Computed values

Q: What does r²SCAN give for TaNbAu2 in Pmma?
A: The Ta-site field-gradient asymmetry parameter is 0.93, the magnitude of the Ta quadrupole coupling constant is 335 MHz, the highest nuclear quadrupole resonance frequency of tantalum is 65.1 MHz and the Vzz(Nb) is -1.50 ×10²¹ V/m².

Q: What does r²SCAN+U give for BaCoOsO6 in P312?
A: The magnitude of the Co quadrupole coupling constant is 24.4 MHz, the highest nuclear quadrupole resonance frequency of cobalt is 5.22 MHz, the Vzz(O) is 4.05 ×10²¹ V/m², the O-site field-gradient asymmetry parameter is 0.86, the magnitude of the O quadrupole coupling constant is 2.51 MHz and the highest nuclear quadrupole resonance frequency of oxygen is 0.679 MHz.

Q: What does r²SCAN shifted to the HSE06 gap give for K2Pb3F8 in C2/m, no. 12?
A: The refractive index extrapolated to infinite wavelength is 1.59, the electronic dielectric constant is 2.53, the real part of the complex refractive index at 589 nm is 1.62, the long-wavelength Δn is 0.042, the Δn at 589 nm is 0.046 and the Abbe number Vd is 33.

Task: estimate the r²SCAN result for the (120) surface of ZnSb2 in P21/c (remark: perhaps lowered by a distortion).
Answer: surface energy 0.41 J/m^2

Q: What does GGA-PBEsol give for Cu3Au-type PtNi3 (+1.5% isotropic strain within the (001) plane)?
A: The total magnetic moment per atom is 0.61 μB/atom.
Experimentally, unstrained PtNi3 (Cu3Au type, Pm-3m) has a saturation moment per atom of 0.415 μB (0 K, ordered state).

Q: What does r²SCAN give for Y3Co4Ge4 in I-43m, no. 217?
A: The average QTAIM charge of Y is 1.63 e, the average QTAIM charge of Co is -0.40 e and the average QTAIM charge of Ge is -0.82 e.

Task: estimate the HSE06 result for BaPdInSn2 in I4mm, no. 107.
Answer: N(E) within ~0.2 eV of EF 0.314 states/eV per atom

Q: What does r²SCAN give for Rh2In2Sn in P4/mbm, no. 127?
A: The N(EF) is 0.41 per eV per atom.

Task: estimate the r²SCAN result for NaCa6TiSi4O16(O2) in P-1.
Answer: average QTAIM charge of Na 0.89 e, average QTAIM charge of Ca 1.62 e, average QTAIM charge of Ti 2.39 e, average QTAIM charge of Si 3.31 e and average QTAIM charge of O -1.46 e

Q: What does HSE06+SOC give for electrons in BaSi6ON8 in Imm2?
A: The absolute Seebeck coefficient S(T = 300 K) at doping level N = 1e+18 cm⁻³ is -591 uV/K, the absolute Seebeck coefficient S(T = 300 K) at doping level N = 1e+19 cm⁻³ is -394 uV/K, the absolute Seebeck coefficient S(T = 300 K) at doping level N = 1e+20 cm⁻³ is -215 uV/K and the absolute Seebeck coefficient S(T = 300 K) at doping level N = 1e+21 cm⁻³ is -95 uV/K.

Task: estimate the r²SCAN result for Ti3GaC in Pmmm, no. 47.
Answer: occupation n_2p per C atom 3.4 and C 2p-band center vs. EF (occupied states) -3.83 eV

Q: What does HSE06 give for Ga vacancy in beta-Ga2O3 in C2/m (remark: v_Ga(+2) can rearrange into a lower defect; the host may rearrange around v_Ga(+2); v_Ga(+1) can rearrange into a lower defect; the host may rearrange around v_Ga(+1); v_Ga can rearrange into a lower defect)?
A: The (+2/+1) thermodynamic transition level above the valence band edge is 0.36 eV and the (+2/+1) thermodynamic transition level below the conduction band edge is 3.83 eV.

Q: What does GLLB-SC give for CdZn3Se4 in P-4m2 (-0.75% biaxial strain in the (110) plane)?
A: The computed bandgap is 1.86 eV.
As measured, CdZn3Se4 (alloy, F-43m) has a band gap of 2.46 eV (film, 15 K, photoluminescence).

Task: estimate the MACE-MPA-0 (machine-learned potential) result for CoPt3 in Pm-3m, no. 221 (+1.5% [110] uniaxial strain).
Answer: atomic volume 14.8 Å3/atom
As measured, unstrained CoPt3 (Pm-3m) has a volume of 14.06 Å³/atom (diffraction).

Q: What does HSE06 give for C8H20N2O10 in P2_1/c, no. 14?
A: The computed bandgap is 5.58 eV.

Task: estimate the r²SCAN+D3(BJ) result for BrF5 (bromine(V) fluoride) in Cmc2_1, no. 36 (pressure: 1.5 GPa).
Answer: maximum first-shell bond length around fluorine 1.833 Å and relative change in volume ΔV/V0 -8.370 %